We ran PBEsol on wurtzite zinc monosulfide (4 GPa) (remark: without LO-TO splitting) and found that its highest-frequency Γ mode without LO–TO splitting is 360 cm-1. As measured, ZnS (F-43m) at ambient pressure has a highest zone-centre phonon of 276.9 cm⁻¹ (inelastic neutron scattering at room temperature).

We ran r2SCAN+U on vanadium(IV) oxyfluoride (space group P1, #1) and found that its width of the fully spin-polarized energy window below the VBM is 0.22 eV and its CBM offset between the two spin channels is 0.07 eV.

When LaYNi4 (space group F-43m, #216) is calculated with r²SCAN, the average QTAIM charge of La is 1.08 e, the average QTAIM charge of Y is 1.50 e and the average QTAIM charge of Ni is -0.64 e.

When Rb2CuBrF6 (space group I4/mmm) is calculated with r2SCAN shifted to the HSE06 gap, the long-wavelength refractive index is 2.09, the ε_inf is 4.37, the real refractive index (589 nm) is 3.90, the static electronic birefringence is 0.496, the birefringence (λ = 589 nm) is 2.843 and the lowest photon energy with direct absorption coefficient α_dir ≥ 1 μm⁻¹ is 1.93 eV.

We ran r²SCAN on a (111)-oriented ScNiC2 surface (space group P4/nmm, #129) (top layer C, then ScC) and found that its surface energy σ is 1.36 J m-2.

We ran SevenNet-l3i5 (machine-learned potential) on MgBeZn2O4 (space group I-42m, #121) and found that its atomic volume is 10.8 Å³ per atom.

We ran r2SCAN+SOC on CaAgSeF (space group P4/nmm, #129) and found that its intrinsic carrier conc. (T = 900 K) is 7.9e+15 cm^-3.

We ran HSE06 on Sc2Pb (space group P63/mmc) (on the lattice of Sc2Sn) and found that its lowest Γ-point phonon frequency excluding acoustic modes (imaginary reported as negative) is -27.14 cm-1.

When Zn3PI3 (space group Pm, #6) ([100] axis strained uniaxially by -2.4%) is calculated with HSE06, the calculated min. direct gap is 3.020 eV.

We ran r2SCAN with HSE06 band edges on an antimony atom occupying an aluminum lattice site in corundum (aluminum(III) oxide) (at the allowed chemical potentials that minimize its formation energy) (remark: further charges may be stable) and found that its formation energy (charge +2, Fermi level at VBM) is -4.29 eV, its formation energy (charge +1, Fermi level at VBM) is 0.00 eV, its formation energy (charge 0, Fermi level at VBM) is 4.18 eV, its formation energy (charge -1, Fermi level at VBM) is 11.16 eV, its formation energy (charge -2, Fermi level at VBM) is 18.36 eV and its formation energy (charge -3, Fermi level at VBM) is 27.34 eV.

We ran HSE06 on a (20-1)-oriented Bi2RuO6 surface (space group C2/m, #12) (top layer O, then O, O and RuO, from the bulk band edges) and found that its CBM depth below vacuum is 5.33 eV.

When NbCoGe (space group Pnma) is calculated with r²SCAN, the heat of formation is -0.44 eV atom⁻¹.

When a holmium atom occupying a calcium lattice site in CaZn2Sb2 (space group P-3m1, #164) (at the allowed chemical potentials that minimize its formation energy) is calculated with r2SCAN+rVV10 with HSE06 band edges (remark: further charges may be stable), the energy of defect formation with the Fermi level at the gap centre is 0.64 eV.

We ran HSE06 on chalcopyrite copper indium selenide (with r2SCAN cell and atomic positions) and found that its calculated smallest valence-to-conduction band separation at the same k-point is 0.75 eV. As measured, it has a band gap of 1.04 eV (298 K).

We ran PET-MAD-S 1.6 (machine-learned potential) on CaLaIrGa (space group Amm2, #38) and found that its lowest Γ-point phonon frequency excluding acoustic modes (imaginary reported as negative) is 83.60 cm-1.

When TlGaGeF6 (space group C2, #5) is calculated with r2SCAN+SOC, the magnitude of the valence-band spin splitting is 5 meV, the conduction-band spin splitting is 150 meV and the spin-splitting strength α in the conduction band is 0.72 eV Å.

When BaW2O6(TeO3) (space group Pnma, #62) is calculated with HSE06, the calculated smallest valence-to-conduction band separation at the same k-point is 4.29 eV, the calculated SOC-corrected band gap is 4.15 eV and the calculated smallest direct gap including spin–orbit coupling (SOC) is 4.21 eV.

When a (100)-oriented Ir2Zn2B surface (space group P4/mbm, #127) (film 11.3 angstroms in thickness) is calculated with MS-PBEl, the WF is 4.24 eV.

When Al2Te5 (space group I4/m, #87) is calculated with r2SCAN+SOC (remark: The undoped crystal's own electrons and holes change the coefficient by 10 μV/K or more up to 10¹⁸ per cm³ at 900 K, and the second set's often at heavier doping and lower temperature too. Those values hang on the gap, and on giving electrons and holes the same relaxation time. r2SCAN usually makes a gap too narrow. HSE06 gives these bands a gap of 1.58 eV), the σ/τ (undoped, 900 K) is 0.0046 ×10¹⁸ per Ω m s.

We ran r²SCAN on Ca2RuPdN (space group P4/mmm, #123) and found that its bare plasma frequency ω_pl is 5.57 eV, its rms electron group velocity at E_F is 7.32 ×10⁵ m/s, its ρλ is 11.9 ×10⁻¹⁶ Ω m², its lowest plasma frequency ω_p is 4.90 eV, its Drude plasma energy (maximum over directions) is 6.71 eV and its figure of merit ρλ along the optimal transport axis is 8.19 ×10⁻¹⁶ Ω m².

We ran r2SCAN+rVV10 with HSE06 band edges on rhombohedral Ga2O3 (01-12) covered by cubic Si (110), lattice match 2 and found that its valence-band edge of Si above that of Ga2O3 is 3.90 eV and its conduction-band edge of Si above that of Ga2O3 is 0.383 eV. When the interface of Si with Ga2O3 (amorphous) is measured, the valence band offset is 3.5 eV (Si's edge is the higher, amorphous Ga2O3, by PLD, XPS Kraut method) and the conduction band offset is 0.2 eV (Ga2O3's edge is the higher, amorphous Ga2O3, by PLD, XPS Kraut method).

When CuMgMnPtSe4 (space group P-1, #2) is calculated with r2SCAN+rVV10, the net spin moment is 0.00 Bohr magnetons per atom.

When Y3GaSe2 (space group C2/m, #12) is calculated with WC, the density of states N(E) averaged over approximately E_F ± 0.4 eV is 0.290 states/eV per atom.

When NiCo(PO4)2 (space group P21/m) is calculated with r2SCAN+U, the 11 component of the elastic stiffness tensor in Voigt notation is 139 GPa, the 12 component of the elastic stiffness tensor in Voigt notation is 15.4 GPa, the 13 component of the elastic stiffness tensor in Voigt notation is 39.1 GPa, the 22 component of the elastic stiffness tensor in Voigt notation is 200 GPa, the 23 component of the elastic stiffness tensor in Voigt notation is 11.5 GPa and the 33 component of the elastic stiffness tensor in Voigt notation is 160 GPa.